C13H15N2O5PS [#2]; r2SCAN+rVV10; E_form: -0.31 eV atom⁻¹
Ti2InS [#160]; r²SCAN; E_form: -0.88 eV atom⁻¹
PtCu6 [#69]; GGA-PBEsol; E_form: 0.03 eV atom⁻¹
alpha-GaF3; revTPSS; E_form: -2.57 eV atom⁻¹ [experiment: formation enthalpy -1163 kJ/mol (hexagonal)]
Co4Ni [#71]; HSE (remark: doubtful: the cell isn't fully relaxed); E_form: -0.17 eV atom⁻¹
Nb2WSi3C6 [P3m1]; PET-OMAD-S (machine-learned potential); E_form: 0.07 eV atom⁻¹
NaInTe2 [#140]; SCAN; E_form: -0.68 eV atom⁻¹
Nb4NiC2 [#63]; r²SCAN; E_form: -0.53 eV atom⁻¹
PtTe2Se2 [#12]; r2SCAN+rVV10; E_form: -0.17 eV atom⁻¹
FeTe2 [#205]; r²SCAN; E_form: -0.04 eV atom⁻¹ [experiment: FeTe2 (Pnnm): formation enthalpy -17.2 kcal/mol (298 K)]
CaZn6Ge2 [P4/mmm]; r²SCAN; E_form: -0.18 eV atom⁻¹
γ-TiAl [#123]; r2SCAN+rVV10; E_form: -0.44 eV atom⁻¹ [experiment: formation enthalpy -72.7 kJ/mol]
MgAg6Ga4 [P-6m2]; r²SCAN; E_form: -0.01 eV atom⁻¹
Na2Ni(PO4)F [#14]; r2SCAN+U; E_form: -2.39 eV atom⁻¹
tetragonal TlSe; MS2; E_form: -0.26 eV atom⁻¹ [experiment: formation enthalpy -61.3 kJ/mol, or -0.318 eV/atom (298 K)]
Yb2ScTaO6 [#2]; r²SCAN; E_form: -3.44 eV atom⁻¹